First-principles data

| Compound | Space group | Theory | Remark | Result | experiment |
|---|---|---|---|---|---|
| EuBi₂O₄Cl | P4/mmm, tetragonal | r2SCAN meta-GGA | - | maximum local magnetic moment 6.00 μ_B; magnetization 0.00 T; min(E_non-FM) − EFM -3 meV per magnetic atom | - |
| zinc-blende SiGe | F-43m | GGA-PBEsol | without LO-TO splitting | top zone-centre optical mode 410 cm⁻¹ | Si0.5Ge0.5 (diamond-type random alloy, Fd-3m): highest zone-centre phonon = 490 cm⁻¹ (film, 300 K, Raman scattering) |
| Hg₂UO₄ | P2/m, monoclinic | r²SCAN+rVV10 | - | net spin moment 0.00 μ_B/atom | - |
| Li7Sn3 | P21/m | r2SCAN meta-GGA | - | net spin moment 0.00 μ_B/atom | - |